crystalline Ta3ZrN4 on amorphous Al2O3 with 7 O/nm² between them
functional: r2SCAN meta-GGA
remark: a learned potential made the glass; this method failed its lab check
effective work function: 5.101 eV

Zr2O (space group P-3m1, #164)
functional: DFT-LDA
calculated band gap: 0.00 eV

InTlSe2O6F2 (space group Pm, #6)
functional: N12
direction-averaged optical dielectric constant: 3.542
static refractive index n(0) averaged over directions: 1.882

Zn2Pb2SrBaN4 (space group Amm2, #38)
functional: DFT (PBEsol)
remark: doubtful: the gap is so narrow that the bands may be inverted
orientationally averaged effective hole mass (harmonic average): 0.259 m0

Hf2N2S (space group Immm, #71), T = 600 K
functional: r2SCAN meta-GGA
frequency ω at which the normalized cumulative κL of 100 nm grains reaches 50%: 106 cm-1
frequency ω at which the normalized cumulative κL of 100 nm grains reaches 90%: 526 cm-1

Nb4SrO6 (space group P4/mmm, #123), T = 600 K
functional: r2SCAN meta-GGA
3rd-order/2nd-order force ratio in percent for thermal displacements with classical statistics: 20
% of heat-carrying phonon scattering from 4ph processes: 22
percentage of lattice thermal conductivity from wave-like tunnelling: 18

Y5Pb3 (space group P63/mcm)
functional: r2SCAN meta-GGA
formation enthalpy: -0.75 eV atom⁻¹
experiment: formation enthalpy = -519 kJ/mol, or -0.672 eV per atom (by direct synthesis calorimetry)

Ge-I, substitutional cobalt (Co_{Ge})
functional: r²SCAN with HSE06 band edges
remark: further charges may be stable
zero-phonon line (ZPL) for electron capture at q = 0: 0.60 eV
lattice reorganization energy λ (e⁻ capture, initial q = 0): 0.14 eV
average phonon energy for electron capture in charge state 0: 23 meV
lower limit of the Huang-Rhys parameter for electron capture at q = 0: 6.2
classical electron capture barrier ΔEb (initial charge 0): 0.36 eV
peak emission energy Eem for electron capture at charge 0 (if radiative): 0.46 eV

ScRbS2 (space group R-3m, #166)
functional: r2SCAN meta-GGA
shear elastic modulus: 32.8 GPa
Young modulus: 81.4 GPa
Poisson's ratio: 0.24
theoretical density: 3.32 g cm⁻³
hydrostatic bulk modulus: 52.2 GPa
elastic anisotropy (universal index): 0.48

WTiO4 (space group Cmmm, #65)
functional: r²SCAN+U
formation enthalpy: -2.63 eV atom⁻¹

C2HgN2Se2 (space group C2/m), at 0.5 GPa
functional: TM
orientationally averaged effective hole mass (harmonic average): 1.076 m0

Sn3YAs4 (space group Pm-3m, #221)
functional: PET-OMAD-S (machine-learned potential)
speed of sound (shear waves, polycrystal): 2.037 km s⁻¹
θD from elastic constants: 236.7 K